Calculated properties

We ran r2SCAN+rVV10 on Cd₃ZnSe₄ (P4̄3m, No. 215) and found that its isochoric heat capacity (50 K) is 83.2 J/(mol K), its isochoric heat capacity (100 K) is 144.8 J/(mol K), its isochoric heat capacity (200 K) is 182.4 J/(mol K), its isochoric heat capacity (298 K) is 191.2 J/(mol K), its isochoric heat capacity (600 K) is 197.6 J/(mol K) and its isochoric heat capacity (1000 K) is 199.2 J/(mol K).

We ran r2SCAN+rVV10 on amorphous SnO₂-In₂O₃-Al₂O₃ (molar ratio 65.8:20.8:13.4) (remark: a learned potential made the glass) and found that its vibrational entropy at 300 K is 2.31 k_B per atom and its zero-point energy is 70.4 meV/atom.

When Y₅Sn₄ (Pnma, No. 62) is calculated with r²SCAN, the energy above hull is 0.0 meV/atom, the cohesive energy is 4.63 eV/atom, the states at Fermi level is 0.47 per eV per atom, the unenhanced Sommerfeld coefficient is 9.99 mJ/(mol K²), the density is 5.97 g/cm³ and the formation energy with spin-orbit coupling is -0.893 eV/atom.

When SmGa₂ (P6/mmm, No. 191) is calculated with r²SCAN, the energy above hull is 0.0 meV/atom, the states at Fermi level is 0.38 per eV per atom, the unenhanced Sommerfeld coefficient is 2.67 mJ/(mol K²) and the density is 7.39 g/cm³.

When GaAlP2 (Pmm2) is calculated with GGA-PBEsol, the lowest optical phonon at the zone centre (negative if imaginary) is 77.25 cm⁻¹, the mean linear thermal expansion coefficient at 300 K is 3.573 10⁻⁶/K, the mean Grüneisen parameter at 300 K is 0.530, the heat capacity at constant pressure at 300 K is 85.00 J/(mol K) and the entropy at 298.15 K is 96.44 J/(mol K).

When TlIn₃Cu₂Cl₄Br₄ (Amm2, No. 38) is calculated with PBEsol+DMFT, the electronic heat capacity coefficient γ is 19.66 mJ/(mol K²).

We ran r²SCAN on Li₂BaMg₂Si₂ (R3̄m, No. 166) and found that its energy above hull is 0.0 meV/atom, its cohesive energy is 2.93 eV/atom, its states at Fermi level is 0.06 per eV per atom, its unenhanced Sommerfeld coefficient is 0.98 mJ/(mol K²) and its density is 2.70 g/cm³.

When Cu₂Au₈In (C2/m, No. 12) is calculated with r²SCAN, the energy above hull is 13 meV/atom, the cohesive energy is 3.48 eV/atom, the states at Fermi level is 0.28 per eV per atom, the unenhanced Sommerfeld coefficient is 7.2 mJ/(mol K²), the density is 16.3 g/cm³ and the formation energy with spin-orbit coupling is -0.068 eV/atom.

We ran PBEsol, quasi-harmonic to first order, at constant pressure, with the electrons' part, if any on Nd2NiMnO6 (P21/c) and found that its heat capacity at constant pressure at 300 K by PBEsol is 201 J/(mol K).

We ran r2SCAN+U on BaMnP2O7 (P21/c) and found that its vibrational entropy (50 K) is 20 J/(mol K), its vibrational entropy (100 K) is 64 J/(mol K), its vibrational entropy (200 K) is 146 J/(mol K), its vibrational entropy (298 K) is 212 J/(mol K), its vibrational entropy (600 K) is 363 J/(mol K) and its vibrational entropy (1000 K) is 491 J/(mol K).

When La6ZnAl5 (Cmmm) is calculated with r²SCAN, the energy above hull is 72 meV/atom, the cohesive energy is 3.96 eV/atom, the states at Fermi level is 0.57 per eV per atom, the unenhanced Sommerfeld coefficient is 16.1 mJ/(mol K²) and the density is 5.18 g/cm³.

When Ti₃VCN₃ (112̄0) (R3m, No. 160) (4.4 Å film) is calculated with PBEsol+DMFT, the electronic heat capacity coefficient γ is 12.176 mJ/(mol K²).

We ran r²SCAN on Sc₂Fe₃Ga (R3̄m, No. 166) and found that its energy above hull is 22 meV/atom, its cohesive energy is 4.44 eV/atom, its states at Fermi level is 0.61 per eV per atom, its unenhanced Sommerfeld coefficient is 8.58 mJ/(mol K²) and its density is 5.96 g/cm³.

When Ti₄MoC₄ (001) (I4/m, No. 87) (6.5 Å film) is calculated with PBEsol+DMFT, the electronic heat capacity coefficient γ is 10.134 mJ/(mol K²).

When Ag₂Ta₄O₁₁ (R3̄c, No. 167) is calculated with a learned potential, harmonic, on a structure that the potential relaxed and DFT didn't, the ratio of the lowest phonon gap's upper edge to its lower (1 if there is no gap) by a learned potential is 1.05, the zero-point energy by a learned potential is 64.0 meV per atom and the vibrational entropy at 298 K by a learned potential is 401 J/(mol K).

When LBGO stillwellite (LaGeBO5) (P3₁, No. 144) is calculated with r²SCAN, the volume at 300 K is 12.30 Å³/atom, the density at 300 K is 5.10 g/cm³, the static bulk modulus is 142 GPa, the bulk modulus at 0 K is 139 GPa, the bulk modulus at 300 K is 138 GPa and the heat capacity at constant pressure at 300 K is 134.4 J/(mol K). When it is measured, the volume is 12.23 Å³/atom (diffraction).

We ran r²SCAN on Sr₂IrCuN (P4/mmm, No. 123) and found that its energy above hull is 47 meV/atom, its cohesive energy is 4.33 eV/atom, its states at Fermi level is 0.38 per eV per atom, its unenhanced Sommerfeld coefficient is 4.50 mJ/(mol K²), its density is 6.81 g/cm³ and its formation energy with spin-orbit coupling is -0.444 eV/atom.

When Y₄Ag₃In (R3̄m, No. 166) is calculated with r²SCAN, the energy above hull is 7 meV/atom, the cohesive energy is 3.84 eV/atom, the states at Fermi level is 0.72 per eV per atom, the unenhanced Sommerfeld coefficient is 13.52 mJ/(mol K²) and the density is 6.70 g/cm³.

We ran r²SCAN on U₂Rh₂In (P4/mbm, No. 127) and found that its energy above hull is 23 meV/atom, its cohesive energy is 5.41 eV/atom, its states at Fermi level is 0.92 per eV per atom, its unenhanced Sommerfeld coefficient is 10.85 mJ/(mol K²), its density is 12.56 g/cm³ and its formation energy with spin-orbit coupling is -0.605 eV/atom. Experiment gives it a Sommerfeld coefficient of 280 mJ/(mol K²).

We ran r²SCAN on Ni6Ge2B (P-62m) and found that its energy above hull is 0.0 meV/atom, its cohesive energy is 4.93 eV/atom, its states at Fermi level is 0.48 per eV per atom, its unenhanced Sommerfeld coefficient is 10.17 mJ/(mol K²) and its density is 8.82 g/cm³.

We ran r²SCAN on Cr₂AlC (chromium aluminium carbide) (R3̄m, No. 166) and found that its isochoric heat capacity (50 K) is 6.8 J/(mol K), its isochoric heat capacity (100 K) is 31.6 J/(mol K), its isochoric heat capacity (200 K) is 63.6 J/(mol K), its isochoric heat capacity (298 K) is 78.4 J/(mol K), its isochoric heat capacity (600 K) is 93.2 J/(mol K) and its isochoric heat capacity (1000 K) is 97.2 J/(mol K). When Cr2AlC (P63/mmc) is measured, the heat capacity is 84 J/(mol K) (ceramic, 298 K).

We ran r2SCAN+rVV10 on AuTe₂S (P1̄, No. 2) and found that its energy above hull is 121 meV/atom, its cohesive energy is 2.94 eV/atom, its states at Fermi level is 0.32 per eV per atom, its unenhanced Sommerfeld coefficient is 3.04 mJ/(mol K²), its density is 7.53 g/cm³ and its formation energy with spin-orbit coupling is 0.043 eV/atom.

We ran r2SCAN+rVV10 on amorphous La₂O₃-SiO₂-HfO₂-Ta₂O₅ (molar ratio 45.5:29.9:20.9:3.7) (remark: a learned potential made the glass) and found that its vibrational entropy at 300 K is 2.72 k_B per atom and its zero-point energy is 65.0 meV/atom.

When YIrSi (P4/nmm) is calculated with r²SCAN, the energy above hull is 68 meV/atom, the cohesive energy is 6.38 eV/atom, the states at Fermi level is 0.38 per eV per atom, the unenhanced Sommerfeld coefficient is 2.67 mJ/(mol K²), the density is 9.04 g/cm³ and the formation energy with spin-orbit coupling is -1.061 eV/atom.

We ran PBEsol+DMFT on W2CoAg (Pmm2) (at 4 GPa) and found that its electronic heat capacity coefficient γ is 9.924 mJ/(mol K²).

We ran r²SCAN on Ag₁₃In₂ (P1̄, No. 2) and found that its energy above hull is 8 meV/atom, its cohesive energy is 2.83 eV/atom, its states at Fermi level is 0.27 per eV per atom, its unenhanced Sommerfeld coefficient is 9.4 mJ/(mol K²) and its density is 10.11 g/cm³.

We ran PBEsol+DMFT on Pd₃In (Pmm2, No. 25) (on the lattice of Pd3Ag) and found that its electronic heat capacity coefficient γ is 3.664 mJ/(mol K²).

When BaY₃Ir (P2₁/m, No. 11) is calculated with r²SCAN, the energy above hull is 94 meV/atom, the cohesive energy is 4.69 eV/atom, the states at Fermi level is 0.82 per eV per atom, the unenhanced Sommerfeld coefficient is 9.65 mJ/(mol K²), the density is 5.99 g/cm³ and the formation energy with spin-orbit coupling is -0.379 eV/atom.

When WNi12Al3 (P4/mmm) is calculated with r²SCAN, the energy above hull is 1 meV/atom, the cohesive energy is 5.00 eV/atom, the states at Fermi level is 0.35 per eV per atom, the unenhanced Sommerfeld coefficient is 13.3 mJ/(mol K²), the density is 9.05 g/cm³ and the formation energy with spin-orbit coupling is -0.340 eV/atom.

When La3Pt8Sn (R3m) is calculated with r²SCAN, the energy above hull is 46 meV/atom, the cohesive energy is 6.05 eV/atom, the states at Fermi level is 0.55 per eV per atom, the unenhanced Sommerfeld coefficient is 15.5 mJ/(mol K²), the density is 14.62 g/cm³ and the formation energy with spin-orbit coupling is -0.971 eV/atom.

When Cu₃TaTe₃S (R3m, No. 160) is calculated with a learned potential, harmonic, on a structure that the potential relaxed and DFT didn't, the ratio of the lowest phonon gap's upper edge to its lower (1 if there is no gap) by a learned potential is 1.16, the zero-point energy by a learned potential is 28.1 meV per atom and the vibrational entropy at 298 K by a learned potential is 301.6 J/(mol K).

We ran r²SCAN on Mg₅MoRh₆ (Immm, No. 71) and found that its energy above hull is 0.0 meV/atom, its cohesive energy is 4.38 eV/atom, its states at Fermi level is 0.37 per eV per atom, its unenhanced Sommerfeld coefficient is 10.6 mJ/(mol K²) and its density is 7.83 g/cm³.